{"formula": "Mo₂(PO₄)₃", "sg": "No. 2", "xc": "HSE06", "calculated smallest direct gap [eV]": 1.68}
{"formula": "CdAl₇", "sg": "No. 225", "xc": "GAM", "remark": "without LO-TO splitting", "top zone-centre optical mode [cm^-1]": 361}
{"formula": "CoSb2-type iridium pernitride", "case": "As(N) defect (site 1 of 2), 1 in every 32 substituted", "xc": "PBE0", "calculated largest spacing between adjacent energy levels near the Fermi level [eV]": 1.574, "calculated HOMO-LUMO energy gap ΔE_HL [eV]": 1.574}
{"formula": "Ga₂Ge₂O₇", "sg": "No. 14", "xc": "r2SCAN+SOC", "valence-band spin-splitting energy [meV]": 0.00, "linear spin-splitting coefficient for holes [eV Å]": 0.00, "conduction-band spin splitting [meV]": 0.00, "conduction-band spin-splitting coefficient α [eV Å]": 0.00}
{"formula": "Mn₂ZnC", "sg": "No. 194", "xc": "r2SCAN", "modulus of rigidity (G) [GPa]": 98.2, "elastic modulus [GPa]": 239, "Poisson ratio": 0.22, "mass density [g/cm^3]": 6.80, "bulk modulus [GPa]": 141, "universal anisotropy factor A_U": 0.03}
{"formula": "InPCl₆", "sg": "No. 149", "xc": "rVV10", "average volume per atom [Å3/atom]": 25}
{"formula": "PSeS₃", "sg": "No. 14", "xc": "r2SCAN+rVV10", "mean Bader effective charge Q_B of P [e]": 1.30, "mean Bader effective charge Q_B of Se [e]": 0.33, "mean Bader effective charge Q_B of S [e]": -0.54}
{"formula": "Li₃AlSiO₅", "sg": "No. 33", "xc": "r2SCAN", "conduction-band Fröhlich electron–phonon coupling constant": 1.96, "stabilisation energy of the electron polaron [meV]": 186, "conduction-band polaron mass [m_0]": 0.79, "effective LO phonon energy ħω_LO [meV]": 92}
{"formula": "BaTi₂As₂", "sg": "No. 139", "xc": "r2SCAN", "plasma frequency [eV]": 2.82, "rms band velocity at the Fermi level [×10⁵ m/s]": 3.00, "product of resistivity and mean free path [×10⁻¹⁶ Ω m²]": 18.9, "min. plasma freq. [eV]": 2.36, "plasma frequency along the direction where it is highest [eV]": 3.03, "resistivity scaling figure of merit ρλ for the best axis [×10⁻¹⁶ Ω m²]": 16.4}
{"formula": "Ta₆MnGa", "sg": "No. 200", "xc": "r2SCAN", "magnetization [T]": 0.058, "spin polarisation at the Fermi level [%]": -8}
{"formula": "Tl₃Ca₂UTe₆", "sg": "No. 12", "xc": "r2SCAN+rVV10", "maximum sphere-projected spin moment [Bohr magnetons]": 1.78}
{"formula": "Fe2Rh6B", "sg": "Fm-3m", "xc": "r2SCAN", "remark": "without LO-TO splitting", "top zone-centre optical mode [cm^-1]": 657}
{"formula": "beryl (Be₃Al₂Si₆O₁₈)", "xc": "HSE06", "ε_∞": 2.39, "refractive index": 1.55, "refractive index anisotropy (Δn)": 0.003, "sub-bandgap reflectance": 0.046, "clamped-ion polarisability [Å³ per formula unit]": 25.6, "experiment": "refractive index 1.57 (beryl, at 589 nm, single value listed), size of the birefringence 0.003 (at 589 nm, optically negative, refractometer)"}
{"formula": "Lu₂BeC₂", "sg": "No. 139", "xc": "r2SCAN, at 300 K with vibrations", "vibrationally corrected r²SCAN volume at 300 K [Å3/atom]": 14.27}
{"formula": "Ba2AgSb", "sg": "Fm-3m", "case": "self-trapped electron", "xc": "r2SCAN+rVV10", "remark": "no self-trapped carrier was found", "stabilisation energy of the self-trapped state [eV]": 0.00}
{"formula": "amorphous SiYON (23.2 at.% Si, 13.1 at.% Y, 59.3 at.% O and 4.5 at.% N)", "xc": "HSE06", "remark": "a learned potential made the glass", "calculated electronic band gap taking tail states into account [eV]": 5.212}